Simulation summary

compound; space group; system; functional; remark; result; measured
AlGaN2 (100) [wurtzite (11-20)] with a CoSi2 (110) overlayer; -; -; r2SCAN+rVV10 with HSE06 band edges; this method failed a lab check: a barrier's change between two metals on one substrate; "barrier height Φ_Bn 1.39 eV; barrier height Φ_Bp 3.00 eV"; -
CuBO2; I-4m2, #119; -; r2SCAN; -; "elastic shear modulus 85 GPa; Young's modulus 225 GPa"; -
strontium hafnium oxide; Pnma, #62; mobile electrons; r2SCAN+SOC; -; "thermopower at 900 K for a doping level of 1e+18 cm⁻³ -679 μV K⁻¹; thermopower at 900 K for a doping level of 1e+19 cm⁻³ -481 μV K⁻¹; thermopower at 900 K for a doping level of 1e+20 cm⁻³ -289 μV K⁻¹; thermopower at 900 K for a doping level of 1e+21 cm⁻³ -131 μV K⁻¹"; -
gold(III) phosphate; C2/c, #15; -; r2SCAN; -; "electron DOS effective mass 5.6 mₑ; conduction-band effective DOS at 300 K 3.4e+20 per cm³; CB1–CB2 separation 0.27 eV; hole effective mass 2.6 mₑ; hole DOS mass m_dh 5.8 mₑ; hole effective density of states (Nv) at 300 K 3.5e+20 per cm³"; -
KEuBr3; Cmcm, #63; -; r2SCAN+rVV10; -; "hull distance 25 meV/atom; atomization energy per atom 3.74 eV atom⁻¹; density 4.24 g/cm³"; -
La2NiCu3Sb4; P-4m2, #115; -; r2SCAN; -; resistivity–mean free path product along the worst axis 84.8 ×10⁻¹⁶ Ω m²; -
Bi3InS6; Cmc2_1, #36; -; r2SCAN+rVV10; -; "hull distance 61 meV/atom; atomization energy per atom 3.35 eV atom⁻¹; density 6.16 g/cm³; energy of formation including the spin-orbit interaction -0.374 eV atom⁻¹"; -
Si3Ge (110) [diamond structure (100)] with a ScSb (100) overlayer; -; -; r2SCAN+rVV10; -; "minimum interfacial distance 2.59 Å; potential step due to the interface dipole -0.368 eV"; -
2H-aluminium nitride; -; sulfur atom occupying a nitrogen lattice site complexed with a nitrogen-site vacancy (S_N–V_N); HSE06; S_N–v_N(+4) may not be converged; binding energy E_b for S_N⁺¹ + V_N⁺³ -> (S_N–V_N)⁺⁴ (positive = bound) -1.25 eV; -
CdTi2C; R-3m, #166; -; LDA; -; calculated band-gap energy 0.00 eV; -
YAg4Ga2; Cmmm, #65; -; r2SCAN; -; "Re(ε) at 633 nm -11; imaginary permittivity ε″ at 633 nm 12"; -
(010)-oriented ScTi9N9 surface; P-1, #2; outermost layer half a layer of Ti, subsurface TiN; r2SCAN; -; azimuthally averaged tensile surface stress 0.4 N/m; -
Ag6IF12; R-3; -; r2SCAN; -; silver site moment 0.11 Bohr magnetons; -
HfCrPt6; P4/mmm, #123; neutral chromium-site vacancy (V_Cr), supercell size: 32 atoms; r2SCAN; -; "average DOS within approximately ±0.4 eV of the Fermi level 0.822 states/eV per atom; degree of spin polarisation around E_F 29.64 %; total magnetization of the cell 9.005 Bohr magnetons; maximum local spin moment 3.359 Bohr magnetons"; -
strontium titanium trioxide; Imma, #74; -; r2SCAN; -; effective mass of electrons 0.71 mₑ; SrTiO3 (Pm-3m): electron mass 1.8 mₑ (roughly, a density-of-states mass, at light doping, below 9 K, from the electronic specific heat, on Nb-doped single crystals)
VWO4; P-1, #2; -; HSEsol; -; magnetic moment 0.00 μB/atom; -
La–Mg–O–N glass (32.7 at.% La, 10.9 at.% Mg, 49 at.% O and 7.3 at.% N); -; -; r2SCAN+rVV10; "a learned potential made the glass; this method failed its lab check; its conductivities tend to be low"; "thermal conductivity at 300 K from Allen-Feldman theory 0.741 W/(m·K); coefficient of thermal diffusivity at 300 K 0.351 mm²/s"; -
Ti4CN; P2_1/c, #14; -; r2SCAN; -; "r.m.s. band velocity at the Fermi level 0.33 ×10⁶ m/s; logarithmic average phonon frequency ω_log 33 meV; λ-weighted rms phonon frequency √⟨ω²⟩ 40 meV; Eliashberg function moment 2∫ω α²F(ω) dω 560 meV²; λ-weighted median phonon energy 31 meV; maximum phonon energy 87 meV"; -
ScPdCuSi2; I-4m2; -; r2SCAN; -; K_0 141 GPa; -
Rb3NaIrO4; C2/c; -; HSE06; -; calculated band-gap energy 2.51 eV; -
Sc8P2TeSeS4; C2/m, #12; -; optB88-vdW; -; average DOS within approximately ±0.4 eV of the Fermi level 0.496 states/eV per atom; -
Ag2Al2GeO6; C2/m, #12; -; r2SCAN shifted to the HSE06 gap; -; "optical absorption edge at 1 μm⁻¹ (direct transitions only) 4.75 eV; calculated offset of the absorption onset above the band gap 1.75 eV; optical absorption edge at 10 μm⁻¹ (direct transitions only) 5.43 eV; direct absorption coefficient at 589 nm 0.00 per μm; theoretical maximum power conversion efficiency of a 0.5 μm thick solar cell from direct absorption 0.1 %"; -
(010)-oriented MgZrZnIn surface; Pmmm, #47; outermost layer ZrZn, subsurface MgIn; r2SCAN; -; vacuum work function 3.80 eV; -
LaCr2C2; Fddd, #70; -; r2SCAN; -; "volume-normalised absorption cross-section of a small spherical particle in water over 400–700 nm 16 μm²/μm³; volume-normalised absorption cross-section of a small spherical particle in water over 700–1350 nm 5.0 μm²/μm³"; -